DFT results

r2SCAN+rVV10 predicts that BP (P-6m2) has a volume of 16.4 Å³/atom. In experiments on BP (F-43m), the volume is 11.77 Å³/atom (diffraction).
r2SCAN+rVV10 gives Ac2MgN2Br2 (#139) a volume of 21.5 Å³/atom.
HSE06 gives Ge4N4SO (#8) a volume of 14.6 Å³/atom.
r2SCAN+U+rVV10 predicts that Cu(NH3)2CO3 (#14) has a volume of 8.1 Å³/atom. In the lab, it shows a volume of 8.48 Å³/atom (diffraction).
r2SCAN+rVV10 predicts that TmSI (#59) has a volume of 32.6 Å³/atom.
r²SCAN predicts that Ca2Ir4Ge3As (#115) has a volume of 18.0 Å³/atom.
r²SCAN gives Bi3TiO7 (#20) a volume of 14.0 Å³/atom.
r²SCAN gives LaMg2GaN (#63) a volume of 19.1 Å³/atom.
r2SCAN+rVV10 gives Hf4TiSe5Te5 (#156) a volume of 27.4 Å³/atom.
rev-vdW-DF2 gives HfZr2 (#187) a volume of 22.6 Å³/atom.
r²SCAN gives RbCaH2F (#123) a volume of 18.0 Å³/atom.
MS2 predicts that LiTlC (F-43m) has a volume of 14.1 Å³/atom.
r²SCAN predicts that DyPdPb (#189) has a volume of 22.4 Å³/atom.
r²SCAN gives LaMgAg2In2 (#164) a volume of 23.9 Å³/atom.
r²SCAN gives MoPt2-type VPt2 a volume of 14.6 Å³/atom. Experimentally, it has a volume of 14.39 Å³/atom (diffraction).
r2SCAN+rVV10 gives BaInAsO (#26) a volume of 27.8 Å³/atom.